Calculated properties

* Pt4Cd3Al (I4/mmm): DFT-HSE06 lowest optical-branch frequency at the BZ center (negative for an imaginary mode) 65.60 cm-1
* rhombohedral PtN2O2 (No. 166), +3% biaxial strain parallel to (0001): r2SCAN+D3(BJ) lowest optical-branch frequency at the BZ center (negative for an imaginary mode) 64.17 cm-1
* trigonal Al2BP2As (No. 156), -0.5% biaxial strain parallel to (10-10): DFT-r2SCAN lowest optical-branch frequency at the BZ center (negative for an imaginary mode) 95.71 cm-1, directionally averaged lattice thermal conductivity κL at 300 K 46.88 W/m·K, lattice thermal conductivity perpendicular to the c axis at 300 K 50.47 W/m·K, κL,c(300 K) 39.71 W/m·K, average lattice thermal conductivity of the isotopically pure crystal at 300 K 47.23 W/m·K
* 4H-SnS2 (P63mc), +1% biaxial strain in the (0001) plane: rev-vdW-DF2 lowest optical-branch frequency at the BZ center (negative for an imaginary mode) 29.12 cm-1, directionally averaged lattice thermal conductivity κL at 300 K 8.023 W/m·K, lattice thermal conductivity perpendicular to the c axis at 300 K 11.09 W/m·K, κL,c(300 K) 1.895 W/m·K, average lattice thermal conductivity of the isotopically pure crystal at 300 K 8.166 W/m·K [expt.: SnS2 (P-3m1): thermal conductivity = 3.45 W/(m K) (nanostructure, 16 nm, in the basal plane, 295 K, microfabricated thermoelectric measurement platform)]